Calculated properties

Crystal; Space group; System; Method; Remark; Result; observed
Ti2CuAg; P4/mmm; -; r²SCAN; -; "lowest optical phonon at the zone centre (negative if imaginary) 102.3 cm⁻¹; resistivity from phonons at 300 K (in the basal plane) 28.06 μΩ cm; resistivity from phonons at 300 K (along c) 44.74 μΩ cm; electrons' mean free path at 300 K 2.383 nm"; -
BaSn₂As₂; #166; -; rev-vdW-DF2; -; calculated band gap 0.00 eV; -
LaCu₅Ge₃; #63; -; r²SCAN; -; volume 16.1 Å³ per atom; -
FeNbTe₃; #11; -; r2SCAN+rVV10; -; formation energy -0.36 eV per atom; -
rocksalt YSe; -; -; r2SCAN+rVV10; -; calculated band gap 0.00 eV; band gap 0 eV (a metal, no gap)
Mg₄AgPd₃Sb₄; #215; -; GGA-PBEsol; doubtful; energy of mixing from MgPdSb and MgAgSb in the F-43m structure -5.735 meV/atom; -
GdRu₂B₂; #70; -; r²SCAN; -; formation energy -0.59 eV per atom; -
TlMnScSe₃; #160; -; r²SCAN; -; net magnetic moment 0.00 μB per atom; -
CsCaTaO4; R-3; -; r²SCAN; -; energy above competing phases 29 meV/atom; -
CoNiAl₂; #4; (100)-oriented surface, 9.2 Å slab; GGA-PBE; -; density of states within about 0.2 eV of the Fermi level 0.642 states/eV per atom; -
hexagonal CrSi₂; -; (0001)-oriented surface, 10.5 Å slab; r²SCAN; -; surface energy 2.00 J/m²; -
Ru2FePb; Fm-3m; (110) surface, 4.4 Å film; GGA-PBE; -; "density of states within about 0.2 eV of the Fermi level 1.459 states/eV per atom; spin polarisation near the Fermi level 17.33 %; largest spin moment on one atom 2.775 μB"; -
Ba₃Re₂Os₄P₆; #139; -; r²SCAN; -; formation energy -0.75 eV per atom; -
ThRu₃Si₂; #191; -; r²SCAN; -; volume 16.4 Å³ per atom; -
CuPt-ordered InAlP2; R3m; -; GFN1-xTB (tight binding); -; volume 23.8 Å³ per atom; -
cubic GaAs; -; under 1.5 GPa; bond-order (force field); -; volume 22.3 Å³ per atom; GaAs (F-43m) at ambient pressure: volume 22.59 Å³/atom (diffraction)
B2 RuAl; #221; under 5 GPa; r²SCAN; -; volume 13.0 Å³ per atom; RuAl (Pm-3m) at ambient pressure: volume 13.39 Å³/atom (diffraction)
TlBr; #187; -; HSE; -; calculated least direct gap 2.82 eV; TlBr (Pm-3m): smallest direct gap 3.05 eV (optical)
Ti₂Ta₃C₃N₂; #71; -; r²SCAN; -; volume 10.5 Å³ per atom; -
RuCuAl₂; #123; -; PBE+D2; -; calculated band gap 0.00 eV; -
Rb₂PtP₂; #63; temperature: 300; r²SCAN; -; "lattice thermal conductivity in its best direction at 300 K by the Boltzmann equation in r2SCAN 0.91 W/(m K); lattice thermal conductivity in its worst direction at 300 K by the Boltzmann equation in r2SCAN 0.49 W/(m K); ratio of the best direction's lattice thermal conductivity to the worst's at 300 K by the Boltzmann equation in r2SCAN 1.86; mean lattice thermal conductivity with one isotope of each element at 300 K by the Boltzmann equation in r2SCAN 0.66 W/(m K); mean width of the phonons, as a share of their frequency, at 300 K by the Boltzmann equation in r2SCAN 5.6 %; share of the lattice thermal conductivity that is tunnelling between modes at 300 K by the Boltzmann equation in r2SCAN 15 %"; -
Fe₄NiAl₈; #139; u: 8.5, double counting: fixed, kelvin: 600; PBEsol+DMFT at 600 K with U = 8.5 eV and a fixed double counting; -; magnetic ions' share of the states at the poorer edge of the gap by DMFT, taken as 0 if there is no gap or a wide band sets it 0.0 %; -
body-centered cubic Li; -; -1.5% (111) biaxial strain; MEAM (force field); -; mean in-plane stress, positive in tension -0.134 GPa; -
Ti₂PtAl; #156; -; EAM (force field); doubtful: it relaxed to a cell whose proportions differ from the given one's by over 8%; lowest optical phonon at the zone centre (negative if imaginary) 53.30 cm⁻¹; -
NdNiC₂; #38; -; r²SCAN; -; formation energy -0.36 eV per atom; -
BeHgS₂; #160; uniaxially strained by +3.6% along [0001]; LAK; -; "hole mass (harmonic mean over directions) 0.416 m_e; energy relative to the unstrained cell 11.30 meV/atom; uniaxial stress, positive in tension 5.024 GPa"; -
LiBeF₃; #20; -; GGA-PBE; -; "density 2.06 g/cm³; energy above competing phases 27 meV/atom; cohesive energy 4.90 eV/atom"; -
Y₂SiCl₂; #166; temperature: 600, bands: hse06, carriers: electrons, doping: 20; AMSET (r2SCAN's bands fitted to HSE06's, with spin-orbit coupling); -; "mobility of electrons at 600 K by AMSET 71 cm²/(V s); mobility of electrons at 600 K by AMSET along the second-best axis 105 cm²/(V s); share of polar phonons in the pure crystal's scattering of electrons at 600 K 91 %; rate at which polar phonons scatter electrons in the pure crystal at 600 K 63.6 per ps; mobility with 10²⁰ electrons per cm³ at 600 K by AMSET 67 cm²/(V s); conductivity with 10²⁰ electrons per cm³ at 600 K by AMSET 1084 S/cm"; -
HfAsPS₂; #160; -; r2SCAN+rVV10; -; volume 23.3 Å³ per atom; -
RbAuTe₂; #127; -; a model fitted to full electron-phonon transport (PBEsol, on bands fitted to HSE06's, with spin-orbit coupling); -; best power factor with electrons, as a mean over directions, by a model fitted to full matrix elements 16 μW/(cm K²); -
CoI₂; -; freestanding sheet, 2L, parallel orientation, I eclipsing I; LDA; -; "density of states within about 0.2 eV of the Fermi level 0.875 states/eV per atom; spin polarisation near the Fermi level 90.91 %; largest spin moment on one atom 0.844 μB"; -
Zn₂Al₅; #12; -; SevenNet-0 (machine-learned potential); -; formation energy 0.01 eV per atom; -